Calculated properties

* NaPaKr2Cl6 (Fm-3m): r2SCAN meta-GGA D_calc 3.27 g cm⁻³, energy above the lowest-energy combination of other phases 22 meV atom⁻¹, E_coh 3.23 eV per atom
* KAg3S2 (C2/m): r2SCAN+rVV10 D_calc 5.46 g cm⁻³, energy above the lowest-energy combination of other phases 16 meV atom⁻¹, E_coh 3.24 eV per atom
* NdInF6 (Imma): DFT (PBE) D_calc 2.95 g cm⁻³, energy above the lowest-energy combination of other phases 58 meV atom⁻¹
* β-nickel monoaluminide: DFT (PBEsol) D_calc 6.068 g cm⁻³, mean NN distance 2.479 Å, lattice parameter along the a axis 2.862 Å, Ni-site bond length averaged over the 8 nearest neighbours 2.479 Å; vs measured: density 5.86 g/cm³, a = 2.88 Å
* ZrNbAs (Pnma): r2SCAN meta-GGA D_calc 7.85 g cm⁻³, energy above the lowest-energy combination of other phases -97 meV atom⁻¹, E_coh 5.99 eV per atom, N(E_F) 0.46 per eV per atom
* cesium silver antimony chloride (Cs2AgSbCl6) (R-3m): r2SCAN+rVV10 D_calc 3.91 g cm⁻³, energy above the lowest-energy combination of other phases 13 meV atom⁻¹, E_coh 3.11 eV per atom
* Zr2NiP (P21/m): r2SCAN meta-GGA D_calc 6.77 g cm⁻³, energy above the lowest-energy combination of other phases -34 meV atom⁻¹, E_coh 5.94 eV per atom, N(E_F) 0.59 per eV per atom
* Ti2Ta5Ga3C4 (P63/mmc): r2SCAN meta-GGA D_calc 10.98 g cm⁻³, energy above the lowest-energy combination of other phases 3 meV atom⁻¹, N(E_F) 0.39 per eV per atom